Calculated properties

r2SCAN+rVV10 gives P63/m Nb3Se4(10-10) on I4/mmm NbGa3(112) a W_sep of 1.60 J/m^2, a shortest distance across the interface of 2.58 angstrom and a contact potential difference (CPD) of -0.631 eV.

r2SCAN meta-GGA predicts that In3Ga3Sn [P6_3/m, no. 176] has an ε_1 at 633 nm of -49 and an imaginary relative permittivity (2nk) at 633 nm of 17.

r2SCAN meta-GGA predicts that AcAsO4 [P2_1/c, no. 14] has a formation energy relative to the convex hull of 0.0 meV/atom, a cohesive energy per atom of 5.61 eV/atom, a mass density of 6.80 g/cm3 and a heat of formation with spin-orbit effects included of -2.643 eV/atom.

DFT (PBEsol) gives Zr2CrAu [P4/mmm] a density of states N(E) averaged over approximately E_F ± 0.2 eV of 0.958 states/eV per atom and a Fermi-surface average of v_F of 3.304 10⁵ m/s.

AM05 gives SbTlF6 [R-3] a bulk elastic modulus of 8 GPa.

r2SCAN meta-GGA predicts that Mg2Cu2In [C2/m] has an ε_1 at 633 nm of -3.5 and an imaginary relative permittivity (2nk) at 633 nm of 16.

r2SCAN meta-GGA gives CaPdZnGa [R3m, no. 160] a bare Drude plasma energy of 5.69 eV, a lowest of the three principal unscreened plasma energies of 3.16 eV, a lowest plasmon energy of 12.16 eV, a LSPR quality factor −ε′/ε″ (λ = 633 nm) of 1.3, a solar absorptance of an opaque sample of 32 % and a light transmittance τ_v of a 10 nm layer of 51 %.

r2SCAN+rVV10 gives BaIrSb [P2_13, no. 198] an absolute value of eQV_zz/h at the antimony nucleus of 230 MHz and a maximum antimony nuclear quadrupole resonance (NQR) frequency of 68.9 MHz.

r2SCAN+rVV10 predicts that KEuZnS3 [Cmcm, no. 63] has a magnetisation μ_0M of 0.47 T and a spin polarization at the Fermi level of 100 %.

r2SCAN+U shifted to the HSE06 gap gives ZnMoF6 [R-3] a long-wavelength limit of the optical refractive index n_∞ of 1.61, an ε_∞ of 2.60, a RI at 589 nm of 1.64, a Δn(λ → ∞) of 0.017, a Δn(589 nm) of 0.024 and a photon energy at which the direct absorption coefficient reaches 1 μm⁻¹ of 4.53 eV.

r2SCAN+rVV10 gives CmIBr2 [C2/m] a formation energy relative to the convex hull of 41 meV/atom, a cohesive energy per atom of 3.98 eV/atom, a mass density of 5.65 g/cm3, a net magnetisation of 0.00 μB per formula unit and a heat of formation with spin-orbit effects included of -1.817 eV/atom.

Measurements on SiP (Cmc21) at ambient pressure find a band gap of 1.71 eV. revPBE0 predicts that silicon monophosphide [R-3m, no. 166] (at p = 1.5 GPa) has a calculated E_g (direct) of 3.319 eV.

MACE-MPA-0 (machine-learned potential) gives Zn2V3MnO8 [R-3m, no. 166] (-0.75% equibiaxial strain in (0001)) an E_strain of 1.021 meV/atom and a mean biaxial stress (tension positive) of -1.950 GPa.

r2SCAN meta-GGA predicts that La_V in paramontroseite vanadium(IV) oxide [Pnma, no. 62] (1/8 substitution) has a ⟨d_NN⟩ (dopant site, 6-fold coordination) of 2.425 angstrom and a volume change per atom of 15.77 %.

r2SCAN + spin-orbit coupling gives electrons in ZnIr2S4 [Fd-3m, no. 227] (remark: The undoped crystal's own electrons and holes change the coefficient by 10 μV/K or more up to 10¹⁸ per cm³ at 900 K, and the second set's often at heavier doping and lower temperature too. Those values hang on the gap, and on giving electrons and holes the same relaxation time. r2SCAN usually makes a gap too narrow. HSE06 gives these bands a gap of 2.13 eV) a S (900 K, doping 1e+18 cm⁻³) of -724 μV K⁻¹, a S (900 K, doping 1e+19 cm⁻³) of -556 μV K⁻¹, a S (900 K, doping 1e+20 cm⁻³) of -360 μV K⁻¹ and a S (900 K, doping 1e+21 cm⁻³) of -178 μV K⁻¹.

GW (G₀W₀@r2SCAN) gives CdHg3ZnS5 [R3m, no. 160] a calculated E_g (direct) of 0.727 eV.